Computed values

[r2SCAN+U] tetragonal Sr2Pb2GdCu3O8 [P4/mmm]: V/N = 14.4 Å^3/atom
[r2SCAN with HSE06 band edges] cubic Cu6SnWSe8 [F-43m], point defect Al_{Sn}, growth conditions giving the lowest defect formation energy: formation energy ΔEf with the Fermi level at the center of the bandgap = -0.12 eV
[r2SCAN meta-GGA] tetragonal ZrTiAg [P4/nmm]: computed band gap = 0.00 eV
[r2SCAN meta-GGA] cubic ScNi3C [Pm-3m]: Sc 3d contribution to N(EF) in states per eV per Sc atom = 0.40, Ni 3d contribution to N(EF) in states per eV per Ni atom = 0.66, C 2p contribution to N(EF) in states per eV per C atom = 0.44
[r2SCAN meta-GGA] trigonal CaRu2O6 [P-31m]: largest atomic magnetic moment = 1.43 μB, μ_0M_s = 0.00 T, energy advantage of parallel spin alignment over the best alternative arrangement = -159 meV per magnetic atom
[r2SCAN meta-GGA] hexagonal LaY2Al6 [P6/mmm]: shear elastic modulus = 56.8 GPa, modulus of elasticity in tension = 135 GPa, Poisson's ratio ν = 0.19, density = 3.99 g/cm³, bulk modulus = 66.2 GPa, universal anisotropy index A^U = 1.3
[r2SCAN+rVV10 with HSE06 band edges] tetragonal AgIn3P2Se2 [P-4m2], point defect V_{In}, Wyckoff position 1d (0, 0, 0.5): ZPL energy for hole capture by the 0 charge state = 0.66 eV, lattice reorganization energy λ (h⁺ capture, initial q = 0) = 0.25 eV, ⟨ħω⟩ (h⁺ capture, initial q = 0) = 15 meV, classical energy barrier for hole capture by multiphonon emission at charge 0 = 0.16 eV, vertical emission energy for radiative hole capture by the 0 state = 0.41 eV, emission bandwidth at 300 K for hole capture by a center of charge 0 = 0.27 eV
[r2SCAN meta-GGA] orthorhombic ScCo2BC [Cmcm]: average net Bader charge per Sc atom = 1.73 e, average net Bader charge per Co atom = 0.06 e, average net Bader charge per B atom = -0.53 e, average net Bader charge per C atom = -1.32 e
[r2SCAN meta-GGA] tetragonal La2HfPt4Si3 [P-4m2]: La 5d orbital occupancy per atom = 2.2, La 5d-band center vs. EF (occupied states) = -2.76 eV, La 4f orbital occupancy per atom = 0.2, La 4f-band center vs. EF (occupied states) = -2.30 eV, Hf 5d orbital occupancy per atom = 3.0, Hf 5d-band center vs. EF (occupied states) = -2.96 eV
[r2SCAN+rVV10] CsRbSe5 [Cm]: average net Bader charge per Cs atom = 0.78 e, average net Bader charge per Rb atom = 0.82 e, average net Bader charge per Se atom = -0.32 e
[r2SCAN + spin-orbit coupling] Mg2Nb2O7 [P-1], electrons (remark: The electrons are so heavy that they may hop rather than move in bands, which the calculation assumes): Seebeck coefficient S at T = 300 K and doping concentration 1e+18 cm⁻³ = -705 uV/K, Seebeck coefficient S at T = 300 K and doping concentration 1e+19 cm⁻³ = -506 uV/K, Seebeck coefficient S at T = 300 K and doping concentration 1e+20 cm⁻³ = -310 uV/K, Seebeck coefficient S at T = 300 K and doping concentration 1e+21 cm⁻³ = -126 uV/K
[r2SCAN with HSE06's shift] amorphous SiSe (atomic ratio Si:Se = 43:57) (remark: a learned potential made the glass; this method failed a lab check: Tauc gap, between like materials): computed Tauc band gap = 2.255 eV
[r2SCAN+rVV10 with HSE06 band edges] InNbO4(110) (P2/c) grown on Lu2Sn2O7(110) (Fd-3m): valence band offset Ev(InNbO4) − Ev(Lu2Sn2O7) = -0.11 eV, conduction band offset Ec(InNbO4) − Ec(Lu2Sn2O7) = 0.31 eV
[r2SCAN meta-GGA] orthorhombic CoRh2Se2 [Ibam]: DOS at EF = 0.44 per eV per atom
[r2SCAN meta-GGA] hexagonal Cr3GaC2 [P63/mmc]: unscreened free-electron (Drude) plasma energy = 3.28 eV, lowest of the three principal unscreened plasma energies = 2.36 eV, lowest plasmon energy = 12.92 eV, total solar absorptance of an opaque surface = 47 %, luminous transmittance T_lum for a 10 nm thin film = 26 %, hyperbolic bandwidth = 0.00 eV
[r2SCAN meta-GGA] tetragonal Fe9ZnSi2 [I4/mmm]: V/N = 11.5 Å^3/atom
[HSE06+BSE] pyrite-type MgF2, under an applied pressure of 2 GPa: binding energy of the lowest Q = 0 exciton = 1.476 eV, photon energy of the first optically allowed exciton resonance = 8.095 eV, 589 nm refractive index with excitonic contributions included = 1.455 [measured: MgF2 (P42/mnm) at ambient pressure: refractive index = 1.39 (at 633 nm)]
[r2SCAN+rVV10] In4GeTe4 [P-3m1]: shear elastic modulus = 15 GPa, modulus of elasticity in tension = 36 GPa
[r2SCAN+rVV10] wurtzite InAs [P63mc]: V/N = 28.1 Å^3/atom [measured: InAs (F-43m): volume = 27.79 Å³/atom (diffraction)]
[r2SCAN meta-GGA] rhombohedral CsCd(NO2)3 [R3]: O 2p orbital occupancy per atom = 4.5, DOS-weighted average of E − E_VBM over occupied O 2p states = -4.22 eV
[r2SCAN meta-GGA] orthorhombic LiAgCuCl4 [Imma]: formation energy from the elements = -1.06 eV/atom
[r2SCAN+rVV10] amorphous Ta65Ga35 oxide (remark: a learned potential made the glass): mean Z*_Ga = 3.26 e, mean Z*_O = -2.27 e, mean Z*_Ta = 5.74 e
[r2SCAN meta-GGA] orthorhombic CuPtPSe2 [Cmc21]: interband contribution to ε2 at 3 eV = 12, interband contribution to ε2 at 5 eV = 7.2
[HSE06 hybrid DFT] Zn2Sn2AsP3 [C2]: computed direct band gap = 1.40 eV, computed band gap in the presence of spin-orbit coupling = 1.36 eV, computed lowest direct energy gap with spin–orbit effects = 1.36 eV
[r2SCAN + spin-orbit coupling] trigonal Bi2Ge2S5 [P-3m1], electron carriers (remark: The undoped crystal's own electrons and holes change the coefficient by 10 μV/K or more up to 10¹⁹ per cm³ at 600 K and up to 10²⁰ at 900 K, and the second set's often at heavier doping and lower temperature too. Those values, of which some even have their sign reversed, hang on the gap, and on giving electrons and holes the same relaxation time. r2SCAN usually makes a gap too narrow. HSE06 gives these bands a gap of 0.62 eV): Seebeck coefficient S at T = 600 K and doping concentration 1e+19 cm⁻³ = -287 uV/K, Seebeck coefficient S at T = 600 K and doping concentration 1e+20 cm⁻³ = -152 uV/K, Seebeck coefficient S at T = 600 K and doping concentration 1e+21 cm⁻³ = -66 uV/K
[r2SCAN meta-GGA] Ta3VRu4 [Pmmm]: computed band gap in the presence of spin-orbit coupling = 0.00 eV
[r2SCAN+rVV10] rhombohedral CH3NH3F [R3m]: C RMS displacement per axis at 298 K = 0.212 Å, H RMS displacement per axis at 298 K = 0.250 Å, N RMS displacement per axis at 298 K = 0.169 Å, F RMS displacement per axis at 298 K = 0.182 Å
[r2SCAN meta-GGA] Nb4Mo3Re [Pmmm]: free-carrier plasma frequency = 7.32 eV, square root of the mean-square Fermi velocity = 8.20 ×10⁵ m/s, product of resistivity and mean free path = 7.90 ×10⁻¹⁶ Ω m², plasma frequency along the direction where it is lowest = 6.68 eV, largest principal plasma frequency = 7.77 eV, resistivity–mean free path product along the best axis = 7.02 ×10⁻¹⁶ Ω m²
[DFT (PBEsol)] tetragonal Ti3WRu3Co [P4mm]: c13 = 205.3 GPa, c33 = 342.6 GPa, c44 = 100.1 GPa, largest local magnetic moment (spin contribution) = 1.325 μB, Poisson's ratio from the Hill-averaged bulk and shear moduli = 0.326, longitudinal wave velocity of the polycrystalline aggregate = 5.887 km s⁻¹
[r2SCAN with HSE06 band edges] orthorhombic LaOS [Cmce], point defect N_{O}, growth conditions giving the lowest defect formation energy (remark: further charges may be stable): formation energy ΔEf with the Fermi level at the center of the bandgap = 2.71 eV
[r2SCAN meta-GGA] tetragonal NiPd2Cu [I4/mmm]: V/N = 13.1 Å^3/atom
[r2SCAN meta-GGA] YMgAu4Zn2 [R-3m] (remark: metallic, and in good metals electrons carry most of the heat): ratio of bulk modulus to shear modulus = 3.34, longitudinal elastic wave velocity (vl) = 3.41 km s⁻¹, transverse sound velocity = 1.58 km s⁻¹, average speed of sound = 1.78 km s⁻¹, Debye temperature θD = 201 K, minimum lattice contribution to the thermal conductivity = 0.53 W/(m·K)